Computed values

Zr4Sb2AsP in P-3m1 was studied in PBEsol + spin-orbit coupling, where its ωp equals 2.2 eV, its root-mean-square Fermi velocity equals 0.37 ×10⁶ m/s, its ω_log equals 17 meV, its λ-weighted rms phonon frequency √⟨ω²⟩ equals 22 meV, its λ⟨ω²⟩ equals 72 meV² and its phonon energy at which the cumulative electron-phonon coupling λ(ω) reaches half its total equals 20 meV.
Ca6Sn2ON in Fm-3m was studied in PBEsol + spin-orbit coupling, where its ωp equals 2.6 eV, its root-mean-square Fermi velocity equals 0.34 ×10⁶ m/s, its ω_log equals 17 meV, its λ-weighted rms phonon frequency √⟨ω²⟩ equals 23 meV, its λ⟨ω²⟩ equals 110 meV² and its phonon energy at which the cumulative electron-phonon coupling λ(ω) reaches half its total equals 17 meV.
Sr2Cu3AlGe4 in P-4m2 was studied in r2SCAN, where its ωp equals 4.5 eV, its root-mean-square Fermi velocity equals 0.72 ×10⁶ m/s, its ω_log equals 14 meV, its λ-weighted rms phonon frequency √⟨ω²⟩ equals 17 meV, its λ⟨ω²⟩ equals 98 meV² and its phonon energy at which the cumulative electron-phonon coupling λ(ω) reaches half its total equals 14 meV.
Within r2SCAN, Nb5Si3B in P63/mcm is found to have a plasma energy ħω_p along a of 3.4 eV and a Drude plasma energy ħω_p in the c direction of 3.8 eV.
Within PBEsol + spin-orbit coupling, vulcanite CuTe in Pmmn is found to have an ωp of 5.2 eV, a root-mean-square Fermi velocity of 0.81 ×10⁶ m/s, a N(EF) for both spins of 0.35 per eV per atom, a dimensionless electron–phonon coupling (EPC) strength λ of 0.55, a transport electron-phonon coupling constant of 0.86 and a λtr-weighted median phonon energy of 6.1 meV.
Within r2SCAN, Nb2Si in I4/mcm is found to have a plasma energy ħω_p along a of 2.8 eV and a Drude plasma energy ħω_p in the c direction of 4.0 eV.
Within r2SCAN, Pt2RhSn in P4/mmm is found to have an ωp of 3.4 eV, a root-mean-square Fermi velocity of 0.32 ×10⁶ m/s, a N(EF) for both spins of 0.68 per eV per atom, a dimensionless electron–phonon coupling (EPC) strength λ of 0.40, a transport electron-phonon coupling constant of 0.45 and a λtr-weighted median phonon energy of 12 meV.
Hf2In5 in P4/mbm was studied in r2SCAN, where its plasma energy ħω_p along a equals 2.3 eV and its Drude plasma energy ħω_p in the c direction equals 4.9 eV.
Within r2SCAN, Ta3CoAl2C in Fd-3m is found to have an ωp of 2.4 eV, a root-mean-square Fermi velocity of 0.30 ×10⁶ m/s, a N(EF) for both spins of 0.34 per eV per atom, a dimensionless electron–phonon coupling (EPC) strength λ of 0.27, a transport electron-phonon coupling constant of 0.28 and a λtr-weighted median phonon energy of 17 meV.
LaAl2Ge2 in P-3m1 was studied in r2SCAN, where its plasma energy ħω_p along a equals 5.2 eV and its Drude plasma energy ħω_p in the c direction equals 1.9 eV.
Within r2SCAN, Sc2PdCuGa4 in Amm2 is found to have a plasma energy ħω_p along a of 2.4 eV, an ωp (E ∥ b) of 3.8 eV and a Drude plasma energy ħω_p in the c direction of 3.7 eV.
Within r2SCAN, TaGa2Al in I-4m2 is found to have an ωp of 2.2 eV, a root-mean-square Fermi velocity of 0.41 ×10⁶ m/s, an ω_log of 20 meV, a λ-weighted rms phonon frequency √⟨ω²⟩ of 25 meV, a λ⟨ω²⟩ of 75 meV² and a phonon energy at which the cumulative electron-phonon coupling λ(ω) reaches half its total of 21 meV.
Li4RhH4 in I4/m was studied in r2SCAN, where its plasma energy ħω_p along a equals 3.5 eV and its Drude plasma energy ħω_p in the c direction equals 4.9 eV.
Within r2SCAN, Nb5Si3 in I4/mcm is found to have an ωp of 3.7 eV, a root-mean-square Fermi velocity of 0.49 ×10⁶ m/s, an ω_log of 24 meV, a λ-weighted rms phonon frequency √⟨ω²⟩ of 27 meV, a λ⟨ω²⟩ of 230 meV² and a phonon energy at which the cumulative electron-phonon coupling λ(ω) reaches half its total of 22 meV.
Within r2SCAN, Ta2Se in P4/nmm is found to have an ωp of 2.7 eV, a root-mean-square Fermi velocity of 0.27 ×10⁶ m/s, a N(EF) for both spins of 0.78 per eV per atom, a dimensionless electron–phonon coupling (EPC) strength λ of 1.12, a transport electron-phonon coupling constant of 1.03 and a λtr-weighted median phonon energy of 12 meV. When it is measured, the electron–phonon coupling constant is 0.61 (layered tetragonal, tP6, ceramic, by McMillan's formula, heat capacity with McMillan equation).
Zr2Cd in I4/mmm was studied in r2SCAN, where its ωp equals 4.2 eV, its root-mean-square Fermi velocity equals 0.41 ×10⁶ m/s, its N(EF) for both spins equals 0.90 per eV per atom, its dimensionless electron–phonon coupling (EPC) strength λ equals 0.66, its transport electron-phonon coupling constant equals 0.64 and its λtr-weighted median phonon energy equals 15 meV.